First-principles data

Calculations on p-type carriers in Cu3VTeS3 in #160 with HSE06+SOC yield a peak thermoelectric power factor per relaxation time at 300 K of 6.0 ×10¹⁰ W/(m K² s), a peak thermoelectric power factor per relaxation time at 600 K of 20 ×10¹⁰ W/(m K² s) and a peak thermoelectric power factor per relaxation time at 900 K of 36 ×10¹⁰ W/(m K² s).
Calculations on Fm-3m MgO (100)/F-43m GaN (100) with r2SCAN+rVV10 with HSE06 band edges yield a band offset VBM(film) − VBM(substrate) of -1.91 eV and a band offset CBM(film) − CBM(substrate) of 1.78 eV. Experiment gives the interface of GaN with MgO a valence band offset of 1.1 eV (GaN's edge is the higher, plasma-enhanced MBE film, XPS) and a conduction band offset of 3.2 eV (MgO's edge is the higher, MBE film, XPS).
Calculations on Ca2ScRhO6 in #14 with r²SCAN yield a magnitude of e²qQ/h at the Sc site of 3.78 MHz, a highest Sc NQR frequency of 0.804 MHz, an EFG tensor eigenvalue V_zz for Rh of 1.02 ×10²¹ V/m² and an asymmetry parameter of the electric field gradient at Rh of 0.28.
With HSE06, we obtain for NaCrSe2 in P-3m1 (at 4.5 GPa) a cell volume per atom of 19.4 Å³/atom. When NaCrSe2 (R-3m) at ambient pressure is measured, the volume is 20.34 Å³/atom (4 K, diffraction).
With optB88-vdW, we obtain for Mo2TiTe6 in #12 a mean density of states in a window of roughly ±0.2 eV centred on E_F of 0.412 states/eV per atom.
With r2SCAN+U+rVV10, we obtain for Rb3VBr7 in #8 a magnetisation μ_0M of 0.030 T.
Calculations on the 119Sn nuclear gamma resonance (NGR) spectrum of RhAuSn4 in #123 with r²SCAN yield a Sn IS vs. CaSnO3 or SnO2 of 2.19 mm/s, a ΔE_Q(Sn) of 0.94 mm/s, an EFG tensor eigenvalue V_zz for Sn of -9.93 ×10²¹ V/m² and an asymmetry parameter of the electric field gradient at Sn of 0.95.
Calculations on NbIrS4(013) surface in #31 (S-terminated, with S, NbS (out of Nb2S), half a plane of S, S, IrS (out of IrS2), Nb, S and Ir2S2 beneath, from the bulk band edges) with HSE06 yield a surface ionization potential (IP) of 6.20 eV.
Calculations on BaU2S5 in #14 with r²SCAN yield an effective mass of electrons of 12.00 m_0.
Calculations on P42/mnm TaO2 (110) on a Fd-3m Ge (100) substrate with r2SCAN+rVV10 yield a shortest film–substrate distance of 1.94 Å and an interface dipole potential of -0.92 eV.
Calculations on an Y–Be defect pair (Y_Al–Be_Al) in AlN (aluminum nitride) with HSE06 (remark: the host may rearrange around Be_Al–Y_Al(+1)) yield a pairing energy for Fermi energy at the valence band edge (> 0 is attractive) of 0.49 eV.
With r²SCAN, we obtain for CsSbF4 in Pbam an energy above the convex hull of 0.0 meV per atom, a cohesive energy per atom of 3.87 eV per atom, a calculated density of 4.59 g/cm3 and a ΔE_f with SOC of -2.739 eV per atom.
With G0W0@r2SCAN, we obtain for CdGe2O5 in P-1 a calculated E_g,dir − E_g (G0W0, no excitonic effects) of 0.19 eV.
Calculations on BaCaGa2 in #63 with r²SCAN yield an EFG tensor eigenvalue V_zz for Ba of -4.13 ×10²¹ V/m², an asymmetry parameter of the electric field gradient at Ba of 0.52, a magnitude of e²qQ/h at the Ba site of 23.6 MHz, a highest Ba NQR frequency of 12.3 MHz, an EFG tensor eigenvalue V_zz for Ca of 0.78 ×10²¹ V/m² and an asymmetry parameter of the electric field gradient at Ca of 0.30.
With HSE06, we obtain for Ta2O5 in Pmmn a calculated largest eigenvalue gap in the neighborhood of the Fermi level of 3.706 eV and a calculated highest occupied to lowest unoccupied eigenvalue gap of 3.706 eV. In the lab, Ta2O5 (Amm2) shows a band gap of 4.0 eV (powder, diffuse reflectance).
Calculations on MgHfRh2 in #225 with r²SCAN yield a position of the strongest Raman peak of 182 cm⁻¹.
With r2SCAN+D3(BJ)-ATM, we obtain for TiPt2S2Se4 in #156 ((0001) biaxial strain, ε = -0.5%) a cell volume per atom of 21.0 Å³/atom.
With r2SCAN+rVV10, we obtain for CdZnSn2As4 in #82 an As c-axis RMS displacement at 298 K of 0.103 Å and a square root of the mean-square displacement (MSD) of As along an axis normal to c at 298 K of 0.102 Å.
With PBE0, we obtain for a vacancy–Mg defect pair (V_O–Mg_Zr) in monoclinic zirconia (remark: the host may rearrange around Mg_Zr–v_O(+2)) a charge-state transition level (2+/0) referenced to the VBM of 1.45 eV.
With r2SCAN+rVV10, we obtain for CsC5 in #12 a net spin moment of 0.00 Bohr magnetons per atom.
With r2SCAN with HSE06 band edges, we obtain for Mg replacing Al in Sr3Al2P4 in #15 (at the allowed chemical potentials that minimize its formation energy) (remark: further charges may be stable) a ΔE_f(q = +1) with the Fermi energy at the VBM of 1.09 eV, a ΔE_f(q = 0) with the Fermi energy at the VBM of 1.08 eV and a ΔE_f(q = -1) with the Fermi energy at the VBM of 1.23 eV.
Calculations on Li2AgRhCl6 in #146 with r2SCAN shifted to the HSE06 gap yield a static index of refraction (electronic only) of 2.09, an ion-clamped dielectric constant of 4.39, a real part of the complex refractive index at 589 nm of 2.23, a Δn(λ → ∞) of 0.030, a refractive-index anisotropy at 589 nm of 0.043 and a V-number of 8.4.
Calculations on Ag2CdGeS4 in Pmn21 with AMSET without the carriers' screening of phonons (r2SCAN's bands fitted to HSE06's, with spin-orbit coupling) yield a polar optical phonon (POP) fraction of intrinsic hole scattering at 600 K of 91 %, a p-type power factor anisotropy at 600 K (AMSET, best-axis peak over worst-axis value at the same doping) of 3.5, a maximum p-type power factor along the best axis at 600 K from AMSET of 9.8 μW/(cm K²), a p-type conductivity at p = 10¹⁹ cm⁻³ and 600 K (AMSET) of 8 S/cm and a μ_h (p = 10¹⁹ cm⁻³, 600 K, AMSET) of 5 cm²/(V s).
With r²SCAN, we obtain for LaRhCu in Imma a ρ × λ (worst axis) of 22.3 ×10⁻¹⁶ Ω m².
With r²SCAN, we obtain for Mg4Pd9Al24 in #2 a N(E_F) of 0.23 per eV per atom.
Calculations on Pb substituting for As (5-fold site) in Ca2Ni3As4 in P4mm (1 in 16) with r²SCAN yield a lattice parameter a of 4.100 Å, a c lattice constant of 9.653 Å, a ⟨d⟩ from the doped site to its 5 NNs of 2.652 Å and a relative change in volume per atom of 2.552 %.
With r2SCAN+U, we obtain for Sr3V(BO3)3 in R-3 (at 600 K) a wavenumber below which vibrational modes carry 50% of the heat current of 61 cm⁻¹ and a wavenumber below which vibrational modes carry 90% of the heat current of 204 cm⁻¹.
Calculations on Ag3WO3F3 in #146 with r²SCAN (remark: signs depend on the cell's orientation) yield an ionic contribution to the Pockels coefficient r33 of 5.62 pm/V, an ionic contribution to the Pockels coefficient r51 of -2.45 pm/V, an ionic contribution to the Pockels coefficient r22 of 1.64 pm/V, an ionic contribution to the Pockels coefficient r13 of 2.41 pm/V, an ionic contribution to the Pockels coefficient r11 of -0.08 pm/V and an ionic contribution to the Pockels coefficient r41 of 0.63 pm/V.
Calculations on HfZrBi2S2 in #44 with PET-MAD-S 1.6 (machine-learned potential) yield a lowest zone-center optical phonon frequency (negative if imaginary) of -91.78 cm⁻¹.
Calculations on O replacing P in Be2Si2AsP3 in #5 (site 2b, x/a = 0, y/b = 0.23, z/c = 0.5) with r2SCAN with HSE06 band edges yield a zero-phonon energy for hole capture at a centre of charge 0 of 1.12 eV, a reorganisation energy λ for hole capture by a centre of charge 0 of 0.67 eV, a mean energy of the phonons coupled to hole capture by a centre of charge 0 of 26 meV, a lower bound on the Huang–Rhys factor S for hole capture in charge state 0 of 26.2 and a classical barrier height E_b for nonradiative h⁺ capture at q = 0 of 0.07 eV.
With HSE06, we obtain for In2UBr6 in #14 a calculated E_g^dir of 2.68 eV.
Calculations on La2MgAg in #123 with r²SCAN yield an average La Bader charge of 0.97 e, an average Mg Bader charge of -0.50 e and an average Ag Bader charge of -1.44 e.